Calculations on monoclinic RhGeS (space group P21, #4) with r²SCAN yield a gap slope with pressure of 5.0 meV/GPa, a theoretical gap slope with log volume of -0.70 eV, a theoretical least direct gap slope with log volume of -0.78 eV and a hydrostatic bulk modulus of 142 GPa.
With r²SCAN, we obtain for orthorhombic La6BO6N3 (space group Cmcm, #63) a gap slope with pressure of 0.9 meV/GPa, a theoretical gap slope with log volume of -0.12 eV, a theoretical least direct gap slope with log volume of -0.09 eV and a hydrostatic bulk modulus of 136 GPa.
Calculations on monoclinic silver tin fluoride (Ag2SnF7) (space group C2/c, #15) with r²SCAN yield a gap slope with pressure of 14.9 meV/GPa, a theoretical gap slope with log volume of -0.59 eV, a theoretical least direct gap slope with log volume of 1.22 eV, a log moment slope with log volume of 0.06 and a hydrostatic bulk modulus of 39.5 GPa.
With r²SCAN, we obtain for cubic cesium platinum hydride (Cs2PtH6) (space group Fm-3m, #225) a gap slope with pressure of -65.1 meV/GPa, a theoretical gap slope with log volume of 0.91 eV, a theoretical least direct gap slope with log volume of 0.91 eV and a hydrostatic bulk modulus of 14.0 GPa.
With r2SCAN+rVV10, we obtain for monoclinic C7H6CdN4S2 (space group P21/c, #14) a gap slope with pressure of -36.2 meV/GPa, a theoretical gap slope with log volume of 0.60 eV, a theoretical least direct gap slope with log volume of 0.81 eV and a hydrostatic bulk modulus of 16.4 GPa.
With r²SCAN, we obtain for monoclinic praseodymium platinum fluoride (PrPtF7) (space group P21/c, #14) (remark: 4f levels left out) a gap slope with pressure of 22.9 meV/GPa, a theoretical gap slope with log volume of -0.97 eV, a theoretical least direct gap slope with log volume of -1.26 eV and a hydrostatic bulk modulus of 42.3 GPa.
Calculations on tetragonal rubidium silver lutetium fluoride (Rb2AgLuF6) (space group I4/m, #87) with r²SCAN yield a gap slope with pressure of -24.4 meV/GPa, a theoretical gap slope with log volume of 1.08 eV, a theoretical least direct gap slope with log volume of 0.82 eV and a hydrostatic bulk modulus of 44.3 GPa.
Calculations on trigonal lanthanum nickel iridium oxide (LaNiIrO6) (space group P312, #149) with r2SCAN+U yield a gap slope with pressure of -3.7 meV/GPa, a theoretical gap slope with log volume of 0.51 eV, a theoretical least direct gap slope with log volume of 0.98 eV, a log moment slope with log volume of 0.59 and a hydrostatic bulk modulus of 137 GPa.
Calculations on tetragonal indium aluminum antimonide (InAlSb2) (space group I-42d, #122) with r2SCAN+rVV10 yield a gap slope with pressure of 139 meV/GPa, a theoretical gap slope with log volume of -7.19 eV, a theoretical least direct gap slope with log volume of -7.19 eV and a hydrostatic bulk modulus of 51.8 GPa.
Calculations on FeSeS (space group P213) with r²SCAN yield a gap slope with pressure of -15.0 meV/GPa, a theoretical gap slope with log volume of 2.07 eV, a theoretical least direct gap slope with log volume of 1.76 eV and a hydrostatic bulk modulus of 138 GPa.
With r²SCAN, we obtain for BaZn2V2O8 (space group P-3) a gap slope with pressure of 5.1 meV/GPa, a theoretical gap slope with log volume of -0.37 eV, a theoretical least direct gap slope with log volume of -0.30 eV and a hydrostatic bulk modulus of 72.4 GPa.
With r2SCAN+U, we obtain for Mn3GeO4 (space group Pmn21) a gap slope with pressure of -25.9 meV/GPa, a theoretical gap slope with log volume of 2.25 eV, a log moment slope with log volume of 0.16 and a hydrostatic bulk modulus of 86.8 GPa.
Calculations on trigonal SrGe4O9 (space group P321, #150) with r²SCAN yield a gap slope with pressure of 60.5 meV/GPa, a theoretical gap slope with log volume of -5.97 eV, a theoretical least direct gap slope with log volume of -6.14 eV and a hydrostatic bulk modulus of 98.8 GPa.
Calculations on orthorhombic CaYAuTe2Se (space group Cmcm, #63) with r2SCAN+rVV10 yield a gap slope with pressure of -29.9 meV/GPa, a theoretical gap slope with log volume of 1.56 eV, a theoretical least direct gap slope with log volume of 1.56 eV and a hydrostatic bulk modulus of 52.2 GPa.
With r²SCAN, we obtain for BaSnF6 (space group R-3m) a gap slope with pressure of 39.0 meV/GPa, a theoretical gap slope with log volume of -2.21 eV, a theoretical least direct gap slope with log volume of -2.21 eV and a hydrostatic bulk modulus of 56.5 GPa.
With r²SCAN, we obtain for monoclinic CsNb(PO4)2 (space group C2/m, #12) a gap slope with pressure of 37.2 meV/GPa, a theoretical gap slope with log volume of -0.91 eV, a theoretical least direct gap slope with log volume of -1.38 eV and a hydrostatic bulk modulus of 24.6 GPa.
With r2SCAN+U, we obtain for monoclinic WP2O7 (space group P21, #4) a gap slope with pressure of 0.4 meV/GPa, a theoretical gap slope with log volume of -0.02 eV, a theoretical least direct gap slope with log volume of -0.98 eV, a log moment slope with log volume of 0.05 and a hydrostatic bulk modulus of 57.7 GPa.
With r2SCAN+U, we obtain for Ni2V2O7 (space group C2/m) a gap slope with pressure of -17.1 meV/GPa, a theoretical gap slope with log volume of 2.26 eV, a theoretical least direct gap slope with log volume of 2.18 eV, a log moment slope with log volume of 0.05 and a hydrostatic bulk modulus of 133 GPa.
With r²SCAN, we obtain for rhombohedral CaCuTi(PO4)3 (space group R3c, #161) a gap slope with pressure of 33.2 meV/GPa, a theoretical gap slope with log volume of -4.39 eV, a theoretical least direct gap slope with log volume of -4.51 eV, a log moment slope with log volume of -0.30 and a hydrostatic bulk modulus of 132 GPa.
With r²SCAN, we obtain for Ge2TeS (space group P21/m) a gap slope with pressure of -175 meV/GPa, a theoretical gap slope with log volume of 3.22 eV, a theoretical least direct gap slope with log volume of 2.74 eV and a hydrostatic bulk modulus of 18.3 GPa.
Calculations on La2MoO5 (space group P4/m) with r2SCAN+U yield a gap slope with pressure of -17.2 meV/GPa, a theoretical gap slope with log volume of 2.24 eV, a theoretical least direct gap slope with log volume of 2.24 eV, a log moment slope with log volume of 3.85 and a hydrostatic bulk modulus of 130 GPa.
With r²SCAN, we obtain for triclinic GaPOSe3 (space group P1, #1) a gap slope with pressure of -76.3 meV/GPa, a theoretical gap slope with log volume of 1.68 eV, a theoretical least direct gap slope with log volume of -0.10 eV and a hydrostatic bulk modulus of 22.0 GPa.
With r2SCAN+U, we obtain for Tl3TiF6 (space group Immm) a gap slope with pressure of -22.2 meV/GPa, a theoretical gap slope with log volume of 0.66 eV, a theoretical least direct gap slope with log volume of 0.66 eV, a log moment slope with log volume of 0.02 and a hydrostatic bulk modulus of 29.8 GPa.
With r2SCAN+rVV10, we obtain for rhombohedral HgCdSeS (space group R3m, #160) a gap slope with pressure of 28.1 meV/GPa, a theoretical gap slope with log volume of -1.62 eV, a theoretical least direct gap slope with log volume of -1.62 eV and a hydrostatic bulk modulus of 57.7 GPa.
Calculations on orthorhombic Ag2GeS3 (space group Imm2, #44) with r²SCAN yield a gap slope with pressure of 47.0 meV/GPa, a theoretical gap slope with log volume of -2.65 eV, a theoretical least direct gap slope with log volume of -2.28 eV and a hydrostatic bulk modulus of 56.5 GPa.
Calculations on tetragonal lanthanum oxyiodide (LaOI) (space group P4/nmm, #129) with r2SCAN+rVV10 yield a gap slope with pressure of -77.0 meV/GPa, a theoretical gap slope with log volume of 1.83 eV, a theoretical least direct gap slope with log volume of 1.83 eV and a hydrostatic bulk modulus of 23.8 GPa.
Calculations on trigonal InRhTeO6 (space group P-31c, #163) with r²SCAN yield a gap slope with pressure of 41.7 meV/GPa, a theoretical gap slope with log volume of -7.02 eV, a theoretical least direct gap slope with log volume of -7.28 eV and a hydrostatic bulk modulus of 169 GPa.
In the lab, LiFePO4 (Pnma) shows a bulk modulus of 99 GPa (olivine, powder, 300 K, equation of state from X-ray diffraction). With r2SCAN+U, we obtain for triphylite (LFP) a gap slope with pressure of -1.7 meV/GPa, a theoretical gap slope with log volume of 0.17 eV, a theoretical least direct gap slope with log volume of 0.19 eV, a log moment slope with log volume of 0.04 and a hydrostatic bulk modulus of 99.0 GPa.
With r²SCAN, we obtain for ScAlCO (space group R-3m) a gap slope with pressure of -2.1 meV/GPa, a theoretical gap slope with log volume of 0.40 eV, a theoretical least direct gap slope with log volume of -1.80 eV and a hydrostatic bulk modulus of 185 GPa.
Calculations on triclinic C13H14Br2 (space group P-1, #2) with r2SCAN+rVV10 yield a gap slope with pressure of 6.5 meV/GPa, a theoretical gap slope with log volume of -0.06 eV, a theoretical least direct gap slope with log volume of 0.02 eV and a hydrostatic bulk modulus of 8.7 GPa.
Calculations on tetragonal LiCa2C3H (space group P4/mbm, #127) with r²SCAN yield a gap slope with pressure of -0.8 meV/GPa, a theoretical gap slope with log volume of 0.06 eV, a theoretical least direct gap slope with log volume of -0.38 eV and a hydrostatic bulk modulus of 78.8 GPa.
With r²SCAN, we obtain for monoclinic calcium pyroborate (Ca2B2O5) (space group P21/c, #14) a gap slope with pressure of 72.0 meV/GPa, a theoretical gap slope with log volume of -6.15 eV, a theoretical least direct gap slope with log volume of -6.15 eV and a hydrostatic bulk modulus of 85.5 GPa.